At the SCAN level, Al4Ba (#139) (-0.75% biaxial strain parallel to (001)) shows a near-Fermi-level density of states (DOS, window half-width ≈ 0.2 eV) of 0.243 states/eV per atom, an energy relative to the unstrained structure of 0.956 meV/atom and a ⟨σ_∥⟩ (tension positive) of -0.816 GPa.
According to r2SCAN+rVV10, WZ indium(III) phosphide (600 K) has a median mean free path Λ of thermal energy carriers of 200 nm, a median v_g of heat-carrying phonons of 2.4 km s⁻¹ and a median lifetime of the phonons responsible for heat conduction of 94 ps.
According to r2SCAN, NpScLiS4 (#74) has an electron band mass of 9.90 mₑ.
At the r2SCAN+DMFT at 600 K with a fixed double counting, paramagnetic level, SnNi2CaAs (#107) shows a DMFT gap in the paramagnetic phase of 0.0 eV, a DMFT mass enhancement of 1.27, a Sommerfeld coefficient γ per formula unit from DMFT of 8.6 mJ/(mol K²), a largest single-axis instantaneous local moment from dynamical mean-field theory of 0.95 μ_B and a largest screened local moment along one axis from paramagnetic DMFT of 0.07 μ_B.
According to r2SCAN+rVV10, amorphous Ga0.14Te0.22Se0.64 (remark: a learned potential made the glass) has a density of 4.82 g/cm3.
At the r2SCAN level, Zr4Al (I4/m) shows a maximum ρλ over the transport axes of 14.5 ×10⁻¹⁶ Ω m².
According to r2SCAN, NaEuAs2O7 (C2) has a m_e* at 24° from [101] of 9.2 mₑ and an electron m* (∥ b) of 11 mₑ.
At the r2SCAN+U + SOC level, electrons in SrNiO3 (P63mc) shows a Seebeck coefficient (1e+18 cm⁻³ doping, 300 K) of -721 μV/K, a Seebeck coefficient (1e+19 cm⁻³ doping, 300 K) of -523 μV/K, a Seebeck coefficient (1e+20 cm⁻³ doping, 300 K) of -326 μV/K and a Seebeck coefficient (1e+21 cm⁻³ doping, 300 K) of -142 μV/K.
At the r2SCAN+rVV10 level, MoS2(0001) [R3m]/SrWO4(101) [I4_1/a] shows an interfacial work of separation of 0.32 J/m2, a shortest interfacial contact distance of 2.84 Å and an interface dipole potential of 0.27 eV.
At the r2SCAN level, NaH5P2O6 (#9) shows an electron m* at 2° relative to the a axis of 0.87 mₑ, an electron m* (∥ b) of 0.88 mₑ and an effective electron mass at 2° to the ab-plane normal of 4.5 mₑ.
At the MS-B86bl level, Mn2Ti (#139) shows an average volume per atom of 12.2 Å³/atom. As measured, Mn2Ti (P63/mmc) has a volume of 13.27 Å³/atom (diffraction).
According to r2SCAN, BaSr3Zn8 (P3m1) has a real part of the dielectric function at 633 nm of -4.2 and an imaginary dielectric function ε_2(633 nm) of 21.
At the r2SCAN level, Pt5Ni5Fe2 (#12) shows an iron 3d density of states at the Fermi energy per eV per iron atom of 0.40, a nickel 3d density of states at the Fermi energy per eV per nickel atom of 0.97 and a platinum 5d density of states at the Fermi energy per eV per platinum atom of 0.40.
At the r2SCAN level, Zn2Au8Sb (#12) shows a DOS at the Fermi level of 0.27 per eV per atom.
At the r2SCAN+U level, Cr2Ba2TlF11 (#139) shows an E(VB) − E(VB−1) in the spin channel of the valence-band maximum of 0.00 eV.
At the r2SCAN level, SnCo2LaSb (#129) shows a DOS at the Fermi level of 0.74 per eV per atom.
According to PBEsol, CuLaO3 (#167) (-1% biaxial strain parallel to (0001)) has an average volume per atom of 11.2 Å³/atom. As measured, unstrained CuLaO3 (R-3c) has a volume of 11.54 Å³/atom (diffraction).
According to HSE06, Cs2TlNiOF5 (I4mm) has a magnitude of the largest Ni magnetic moment within atomic spheres of 1.73 μ_B.
At the r2SCAN with hybrid band edges level, Ta0.8Y0.2O2.3 on top of 4H-SiC (remark: a learned potential made the glass) shows a valence band discontinuity (barrier for holes from the semiconductor into the insulator) of 2.173 eV.
According to r2SCAN, Ca2LaMg2 (Cmcm) has an intraband plasma frequency of 2.25 eV, a root mean square (RMS) electron velocity on the Fermi surface of 2.95 ×10⁵ m/s, a figure of merit ρ_0λ of 31.2 ×10⁻¹⁶ Ω m², a minimum plasma frequency of 1.38 eV, a largest principal value of ω_p of 2.89 eV and a product of resistivity and electron mean free path along the most favourable axis of 20.3 ×10⁻¹⁶ Ω m².
According to r2SCAN, Ta4CoRh5 (P-1) has a tantalum 5d density of states at the Fermi energy per eV per tantalum atom of 0.95, a cobalt 3d density of states at the Fermi energy per eV per cobalt atom of 0.60 and a rhodium 4d density of states at the Fermi energy per eV per rhodium atom of 0.47.
According to HSE06, Sn2Ir2Ba (#129) has a near-Fermi-level density of states (DOS, window half-width ≈ 0.2 eV) of 0.448 states/eV per atom.
At the r2SCAN+rVV10 level, AgRbH2Br4 (#23) shows an energy above the ground-state hull of 24 meV/atom, a cohesive energy of 2.56 eV per atom and a density of 4.02 g/cm3.
At the r2SCAN level, GaAl3AsSb3 (Amm2) (at 2 GPa) shows an average volume per atom of 26.8 Å³/atom.